According to r²SCAN, Zr3PdAu2Al3 [P-62m, hexagonal] has an E_above_hull of 0.0 meV per atom, an atomisation energy per atom of 5.09 eV per atom, a N(EF) of 0.31 per eV per atom, a Sommerfeld constant without mass enhancement of 6.66 mJ/(mol K²), a ρ of 8.66 g/cm^3 and a heat of formation with spin-orbit effects included of -0.811 eV per atom.
According to PBEsol+DMFT, La3Ni2O6 [I4/mmm] (-1.2% biaxial strain in the (001) plane) has a linear specific heat coefficient γ of 14.49 mJ/(mol K²).
According to r2SCAN+rVV10, Ba2Pd4Bi3Sb [P-4m2, tetragonal] has an E_above_hull of 22 meV per atom, an atomisation energy per atom of 4.00 eV per atom, a N(EF) of 0.50 per eV per atom, a Sommerfeld constant without mass enhancement of 11.7 mJ/(mol K²), a ρ of 9.39 g/cm^3 and a heat of formation with spin-orbit effects included of -0.707 eV per atom.
At the r²SCAN level, Sr3Ga3Ge2TaO14 [P321, trigonal] shows a CV at 50 K of 85 J/(mol K), a CV at 100 K of 205 J/(mol K), a CV at 200 K of 352 J/(mol K), a CV at 298 K of 435 J/(mol K), a CV at 600 K of 529 J/(mol K) and a CV at 1000 K of 557 J/(mol K).
According to r2SCAN+rVV10, harmonic, at constant volume, boron subarsenide (B6As) has a r2SCAN harmonic phonon heat capacity at 298 K of 85.4 J/(mol K).
According to a learned potential, harmonic, on a structure that the potential relaxed and DFT didn't, titanium(IV) oxide (TiO2) [I4_1/amd, tetragonal] has an upper-to-lower edge frequency ratio of the lowest phonon band gap (machine-learning potential, 1 if no gap) of 1, a vibrational zero-point energy calculated with a machine learning force field of 74.1 meV per atom and a vibrational entropy at 298 K from a machine-learning potential of 49.8 J/(mol K). As measured, TiO2 (rutile, P42/mnm) has a standard entropy of 50.3 J/(mol K) (298.15 K).
At the r²SCAN level, Mg2PdZn [Cmcm, orthorhombic] shows an E_above_hull of 0.0 meV per atom, an atomisation energy per atom of 2.72 eV per atom, a N(EF) of 0.34 per eV per atom, a Sommerfeld constant without mass enhancement of 3.20 mJ/(mol K²) and a ρ of 5.37 g/cm^3.
According to self-consistent phonons (a learned potential corrected by r2SCAN+U, on DFT's structure as the potential relaxed it when warm), copper monoxide (CuO) [P-1, triclinic] (temperature: 300) has a F_vib at 300 K (SCPH, r2SCAN+U-corrected MLIP) of 30.9 meV per atom, a vibrational entropy at 300 K by SCPH in a potential corrected to r2SCAN+U of 41.6 J/(mol K), a dynamical stabilization temperature from SCPH with an r2SCAN+U-corrected potential of 0.0 K and an anharmonicity score at 300 K, neglecting zero-point vibrations, from SCPH using a potential corrected to the r2SCAN+U level of 0.19. When CuO (C2/c) is measured, the standard entropy is 42.7 J/(mol K) (single crystal, 298.15 K).
According to GGA-PBEsol, RuAl2 [Pnma, orthorhombic] has a lowest zone-centre optic mode frequency (negative when imaginary) of 85.37 cm-1, an isotropically averaged linear thermal expansion coefficient (TEC) at 300 K of 9.531 ppm/°C, a mean Gruneisen parameter ⟨γ⟩ (300 K) of 1.866, a molar heat capacity at constant pressure and 300 K of 67.35 J/(mol K) and an entropy S at T = 298.15 K of 72.84 J/(mol K). When RuAl2 (orthorhombic TiSi2 type, Fddd) is measured, the heat capacity is 62.01 J/(mol K) (ceramic, 300 K, laser flash).
According to PBEsol+DMFT, 1T-titanium(IV) telluride (TiTe2) [P-3m1, trigonal] (+1% uniaxial strain along [11-20], other dimensions held) has a linear specific heat coefficient γ of 3.771 mJ/(mol K²).
At the PBEsol+DMFT level, Ti5Ru [Cmmm, orthorhombic] shows a linear specific heat coefficient γ of 21.222 mJ/(mol K²).
According to r²SCAN, Pd5PtAl6 [Immm, orthorhombic] has an E_above_hull of 46 meV per atom, an atomisation energy per atom of 4.90 eV per atom, a N(EF) of 0.30 per eV per atom, a Sommerfeld constant without mass enhancement of 8.6 mJ/(mol K²), a ρ of 8.64 g/cm^3 and a heat of formation with spin-orbit effects included of -0.911 eV per atom.
At the r²SCAN level, NbMo2Cr [F-43m, cubic] shows an E_above_hull of 148 meV per atom, an atomisation energy per atom of 5.23 eV per atom, a N(EF) of 0.46 per eV per atom, a Sommerfeld constant without mass enhancement of 4.32 mJ/(mol K²) and a ρ of 9.17 g/cm^3.
At the PBEsol+DMFT level, a 2D sheet of nickel diselenide (NiSe2) [P-3m1, trigonal] (5 layers) shows a linear specific heat coefficient γ of 3.783 mJ/(mol K²).
According to r²SCAN, Au8Zn2Ge [Cm, monoclinic] has an E_above_hull of 42 meV per atom, an atomisation energy per atom of 3.18 eV per atom, a N(EF) of 0.25 per eV per atom, a Sommerfeld constant without mass enhancement of 6.5 mJ/(mol K²), a ρ of 15.46 g/cm^3 and a heat of formation with spin-orbit effects included of -0.071 eV per atom.
According to r²SCAN, Sc4Mg3In [I4/mmm, tetragonal] has an E_above_hull of 4 meV per atom, an atomisation energy per atom of 3.16 eV per atom, a N(EF) of 0.69 per eV per atom, a Sommerfeld constant without mass enhancement of 12.96 mJ/(mol K²) and a ρ of 3.35 g/cm^3.